DFT results

Calculations on Ta$_2$Ni$_3$Se$_8$ (No. 55) with DFT-HSE06 yield a calculated minimum direct energy gap of 1.07 eV, a calculated energy gap including spin-orbit interaction of 0.86 eV and a calculated SOC-corrected minimum direct gap of 1.03 eV.

Calculations on Na$_2$LiZnCl$_5$ (No. 36) with DFT-HSE06 yield a calculated minimum direct energy gap of 5.64 eV and a calculated energy gap including spin-orbit interaction of 5.63 eV.

With DFT-HSE06, we obtain for CoCrWO$_6$ (No. 149) a calculated minimum direct energy gap of 2.42 eV.

Calculations on ordered InAs$_{0.25}$P$_{0.75}$ (No. 121) with DFT-HSE06 yield a calculated minimum direct energy gap of 1.16 eV.

Calculations on Ba$_2$NdMoO$_6$ (No. 12) with r2SCAN+U (remark: 4f levels left out) yield a calculated minimum direct energy gap of 1.02 eV.

Calculations on Na2PaIrO6 (C2/m) with DFT-HSE06 yield a calculated minimum direct energy gap of 1.16 eV.

With DFT-HSE06, we obtain for CrO(AsO$_4$) (No. 14) a calculated minimum direct energy gap of 3.10 eV.

With r2SCAN+rVV10, we obtain for FrYSiS$_4$ (No. 19) a calculated minimum direct energy gap of 3.26 eV, a calculated energy gap including spin-orbit interaction of 3.21 eV and a calculated SOC-corrected minimum direct gap of 3.25 eV.

Calculations on Rb$_3$Ti$_2$Cl$_9$ (No. 36) with DFT-HSE06 yield a calculated minimum direct energy gap of 2.47 eV.

With DFT-HSE06, we obtain for K2Pb(SeO3)2 (R-3m) a calculated minimum direct energy gap of 4.82 eV, a calculated energy gap including spin-orbit interaction of 4.03 eV and a calculated SOC-corrected minimum direct gap of 4.43 eV.

With DFT-HSE06, we obtain for CaFe$_2$(PO$_4$)$_2$ (No. 15) a calculated minimum direct energy gap of 3.83 eV.

With DFT-HSE06, we obtain for C$_8$H$_{12}$N$_2$O$_3$ (No. 4) a calculated minimum direct energy gap of 6.84 eV and a calculated energy gap including spin-orbit interaction of 6.84 eV.

With DFT-HSE06, we obtain for Ga$_4$Ge$_3$O$_{12}$ (No. 12) a calculated minimum direct energy gap of 3.96 eV, a calculated energy gap including spin-orbit interaction of 3.96 eV, a mass density of 5.89 g/cm³ and an energy above the convex hull of competing phases of 12 meV per atom.

Calculations on Al$_2$(HPO$_3$)$_3$·4H$_2$O (No. 4) with DFT-r2SCAN yield a calculated minimum direct energy gap of 6.67 eV.

Calculations on Rb$_2$PtI$_6$ (No. 225) with GW (G₀W₀@r2SCAN) yield a calculated minimum direct energy gap of 1.72 eV, a renormalisation factor Z at the valence-band maximum of 0.74 and a QP weight at the CBM of 0.76. As measured, it has an optical gap of 1.33 eV (powder).

Calculations on Nd2GeO4 (C2/m) with DFT-HSE06 (remark: 4f levels left out) yield a calculated minimum direct energy gap of 2.02 eV and a calculated energy gap including spin-orbit interaction of 2.02 eV.

With DFT-HSE06, we obtain for K3La2NdTe6 (C2/m) (remark: 4f levels left out) a calculated minimum direct energy gap of 2.52 eV, a calculated energy gap including spin-orbit interaction of 1.83 eV and a calculated SOC-corrected minimum direct gap of 2.40 eV.

Calculations on LiCdPO$_4$ (No. 33) with DFT-HSE06 yield a calculated minimum direct energy gap of 5.24 eV and a calculated energy gap including spin-orbit interaction of 5.23 eV.

With DFT-HSE06, we obtain for Tl$_2$HgCl$_4$ (No. 55) a calculated minimum direct energy gap of 3.36 eV, a calculated energy gap including spin-orbit interaction of 3.34 eV and a calculated SOC-corrected minimum direct gap of 3.34 eV.

With DFT-HSE06, we obtain for AcNiOsO$_6$ (No. 149) a calculated minimum direct energy gap of 1.41 eV.

Calculations on ordered Cs$_{0.5}$Li$_{0.5}$Cl (No. 129) with DFT-HSE06 yield a calculated minimum direct energy gap of 6.86 eV and a calculated energy gap including spin-orbit interaction of 6.64 eV.

Calculations on LiLa(CO$_3$)$_2$ (No. 15) with DFT-r2SCAN yield a calculated minimum direct energy gap of 5.07 eV.

With DFT-HSE06, we obtain for Ti(NO$_3$)$_4$ (No. 14) a calculated minimum direct energy gap of 4.72 eV and a calculated energy gap including spin-orbit interaction of 4.69 eV.

With DFT-HSE06, we obtain for Pa$_2$O$_4$Te (No. 166) a calculated minimum direct energy gap of 0.72 eV, a calculated energy gap including spin-orbit interaction of 0.06 eV and a calculated SOC-corrected minimum direct gap of 0.15 eV.